Task: estimate the DFT (PBEsol) result for B8HfSc3 (P6/mmm, #191).
Answer: average linear thermal expansion coefficient at 300 K 5.327 ppm/°C, mode-averaged Grüneisen parameter at T = 300 K 1.268, constant-pressure heat capacity at 300 K 193.9 J/(mol K) and absolute entropy at 298.15 K 139.9 J/(mol K)

Q: What does DFT (PBEsol) give for akimotoite (magnesium metasilicate) (MgSiO3)?
A: The absolute entropy at 298.15 K is 54.70 J/(mol K).
Experiment gives MgSiO3 (R-3) a standard entropy of 53.7 J/(mol K) (298.15 K, thermal relaxation calorimetry).

Q: What does PET-OMAD-S (machine-learned potential) give for rock-salt rubidium iodide (RbI)?
A: The average linear thermal expansion coefficient at 300 K is 44.55 ppm/°C, the mode-averaged Grüneisen parameter at T = 300 K is 1.698, the constant-pressure heat capacity at 300 K is 52.96 J/(mol K) and the absolute entropy at 298.15 K is 120.54 J/(mol K).
Measurements on it find a linear thermal expansion coefficient of 39.5 10⁻⁶/K (300 K), a Grüneisen parameter of 1.5 (expansion), a heat capacity of 51.86 J/(mol K) (rock salt, single crystal, 298 K) and a standard entropy of 118.4 J/(mol K) (298 K).

Task: estimate the a learned potential, harmonic, on a structure that the potential relaxed and DFT didn't result for LaOSbZn (P4/nmm, #129) (element: Sb).
Answer: edge ratio ν_high/ν_low of the lowest-lying vibrational band gap predicted by an ML potential (1 for a gapless spectrum) 1.34, ZPE (MLIP) 34.0 meV/atom, MLIP vibrational entropy S_vib at 298 K 137.2 J/(mol K), centroid of the Sb partial VDOS from a machine-learned force field (MLFF) 116 cm-1 and MLIP-predicted per-axis RMS thermal displacement of Sb atoms at 298 K 0.098 angstrom